{"formula": "hexagonal K2NaSb", "sg": "#194", "xc": "BEEF-vdW", "total magnetic moment per atom [μ_B/atom]": 0.0}
{"formula": "monoclinic NaCa3MnO5", "sg": "#12", "xc": "r²SCAN+U", "formation energy [eV atom⁻¹]": -2.7}
{"formula": "tetragonal ordered In0.5Al0.5P", "sg": "#115", "case": "+0.8% [110] uniaxial strain", "xc": "DFT-HSE06", "calculated smallest valence-to-conduction band gap at the same k-point [eV]": 2.511, "expt.": "In0.5Al0.5P (zincblende random alloy, F-43m): smallest direct gap = 2.6 eV (film, low-temperature optical absorption)"}
{"formula": "Cs2VAs2", "sg": "Ibam", "case": "double counting: following, kelvin: 600", "xc": "PBEsol+DMFT at 600 K, paramagnetic", "DMFT band gap in the paramagnetic phase [eV]": 0.0, "maximum single-axis long-lived local moment of the paramagnetic phase from DMFT [μB]": 1.0, "maximum instantaneous local moment along a single axis (DMFT) [μB]": 2.04}
{"formula": "cubic PtBe2", "sg": "#225", "xc": "DFT-r2SCAN", "mass density [g/cc]": 9.35, "E_coh per atom [eV atom⁻¹]": 4.73, "DOS at EF [per eV per atom]": 0.259}
{"formula": "trigonal TaNbMoP3", "sg": "#156", "xc": "DFT-PBEsol", "bulk resistivity at room temperature [micro-ohm cm]": 24}
{"formula": "orthorhombic manganese(III) hydroxide", "sg": "#19", "xc": "r²SCAN+U+rVV10", "total magnetic moment per atom [μ_B/atom]": 0.6}
{"formula": "orthorhombic Lu7Ir2S2", "sg": "#44", "xc": "DFT-PBE", "mass density [g/cc]": 11.21, "signed distance to the hull of all other phases (positive above) [meV atom⁻¹]": 16, "E_coh per atom [eV atom⁻¹]": 5.62, "DOS at EF [per eV per atom]": 0.47}
{"formula": "YRh2B2", "sg": "I4/mmm", "xc": "DFT-r2SCAN", "smallest principal plasma frequency [eV]": 4.52, "maximum directional plasma frequency ωp,max [eV]": 5.98, "rms group velocity of electrons at the Fermi energy [10⁵ m/s]": 7.30, "resistivity–mean free path product [10⁻¹⁶ Ω m²]": 14.6, "best-axis ρλ product [10⁻¹⁶ Ω m²]": 11.0, "worst-axis ρλ product [10⁻¹⁶ Ω m²]": 17.5}
{"formula": "tetragonal NbRuGe2", "sg": "#119", "xc": "WC", "N(E) within ~0.2 eV of EF [states/eV per atom]": 0.745, "average Fermi velocity [10⁵ m/s]": 4.027}
{"formula": "rock-salt lead selenide", "sg": "#225", "case": "+1.2% [001] uniaxial strain", "xc": "DFT-PBEsol", "average volume per atom [Å3/atom]": 29, "expt.": "unstrained PbSe (Fm-3m): volume = 28.45 Å³/atom (120 K, diffraction)"}
{"formula": "monoclinic potassium tetrafluoromanganate(III)", "sg": "#14", "xc": "r²SCAN+U", "average volume per atom [Å3/atom]": 14}
{"formula": "tetragonal ordered CaZr0.5Ti0.5O3", "sg": "#123", "xc": "r²SCAN+rVV10", "K0 [GPa]": 183}
{"formula": "CrB-type ThRh", "xc": "DFT-r2SCAN", "K0 [GPa]": 119}
{"formula": "Rh2BiSb", "sg": "P21/m", "xc": "DFT-r2SCAN", "mass density [g/cc]": 11.34, "signed distance to the hull of all other phases (positive above) [meV atom⁻¹]": 12, "E_coh per atom [eV atom⁻¹]": 4.28, "DOS at EF [per eV per atom]": 0.50}
{"formula": "KAg2LaTe4", "sg": "Cc", "xc": "r²SCAN+rVV10", "total magnetic moment per atom [μ_B/atom]": 0.0}
{"formula": "rhombohedral ScMoC2", "sg": "#166", "xc": "DFT-r2SCAN", "total magnetic moment per atom [μ_B/atom]": 0.0}
{"formula": "cubic indium phosphide", "sg": "#216", "case": "+2.4% [110] uniaxial strain", "xc": "PET-MAD-S 1.6 (machine-learned potential)", "strain energy per atom [meV atom⁻¹]": 3.305, "longitudinal stress in uniaxial tension (+) or compression (−) [GPa]": 1.831}
{"formula": "SiO2: α-quartz with 2 C, 1 N and 1 H added, and 2 Si removed, structure 61edd9", "xc": "DFT-r2SCAN", "energy relative to the starting structure [eV]": -0.24}
{"formula": "Heusler Au2ZrIn", "sg": "#225", "xc": "DFT-PBE", "modulus of rigidity (G) [GPa]": 25, "modulus of elasticity [GPa]": 70}
{"formula": "rhombohedral CdSb2Te4", "sg": "#166", "xc": "HSE06 with spin-orbit coupling", "HSE06 direct–fundamental gap difference including SOC [eV]": 0.00, "Eg(HSE06) − Eg(HSE06+SOC) [eV]": 0.15}
{"formula": "monoclinic Na3RhH6", "sg": "#14", "xc": "DFT-r2SCAN", "formation energy [eV atom⁻¹]": -0.4}
{"formula": "orthorhombic ScCuSi", "sg": "#62", "xc": "r²SCAN+rVV10", "mass density [g/cc]": 4.90, "signed distance to the hull of all other phases (positive above) [meV atom⁻¹]": -41, "E_coh per atom [eV atom⁻¹]": 5.09, "DOS at EF [per eV per atom]": 0.30, "expt.": "density = 4.81 g/cm³ (TiNiSi type, X-ray density, X-ray diffraction)"}
{"formula": "hexagonal lanthanum scandate", "sg": "#187", "xc": "DFT-PBE", "electron band mass [m₀]": 0.50}
{"formula": "monoclinic GeAs2O4F2", "sg": "#15", "xc": "DFT-PBE", "mass density [g/cc]": 3.16, "signed distance to the hull of all other phases (positive above) [meV atom⁻¹]": -5, "E_coh per atom [eV atom⁻¹]": 4.34}
{"formula": "cubic K2NaCrF6", "sg": "#225", "xc": "DFT-r2SCAN", "calculated Eg (direct) [eV]": 3.70}
{"formula": "monoclinic Ag2VO4", "sg": "#12", "xc": "DFT-r2SCAN", "mass density [g/cc]": 5.96, "signed distance to the hull of all other phases (positive above) [meV atom⁻¹]": 43, "E_coh per atom [eV atom⁻¹]": 4.45}
{"formula": "tetragonal TiNbCAs", "sg": "#123", "xc": "DFT-PBEsol", "Debye characteristic temperature from elastic data [K]": 550.2}
{"formula": "cubic perovskite cesium cadmium bromide", "xc": "DFT-PBEsol", "electron band mass [m₀]": 0.14}
{"formula": "magnesite (magnesium carbonate)", "sg": "#167", "case": "ε_biax = -0.5% in the (0001) plane", "xc": "DFT-PBEsol", "lowest zone-centre optic mode frequency (negative when imaginary) [1/cm]": 213.5, "orientation-averaged phonon thermal conductivity at 300 K [W/mK]": 16.45, "lattice thermal conductivity perpendicular to the c axis at 300 K [W/mK]": 16.41, "κph ∥ c at 300 K [W/mK]": 16.52, "Tr(κL)/3 at 300 K with zero isotopic mass variance [W/mK]": 16.78, "expt.": "MgCO3 (R-3c): thermal conductivity = 7.95 W/(m K) (polycrystal, 99% dense, 308 K, measured on a machined disk); unstrained MgCO3 (magnesite, R-3c): thermal conductivity = 5.84 W/(m K) (293 K)"}
{"formula": "tetragonal KZnSb", "sg": "#129", "xc": "DFT-PBE", "mass density [g/cc]": 4.21, "signed distance to the hull of all other phases (positive above) [meV atom⁻¹]": 43, "E_coh per atom [eV atom⁻¹]": 1.92, "DOS at EF [per eV per atom]": 0.18}
{"formula": "monoclinic zirconium dioxide", "case": "3 GPa", "xc": "DFT-PBEsol", "electron band mass [m₀]": 1.33}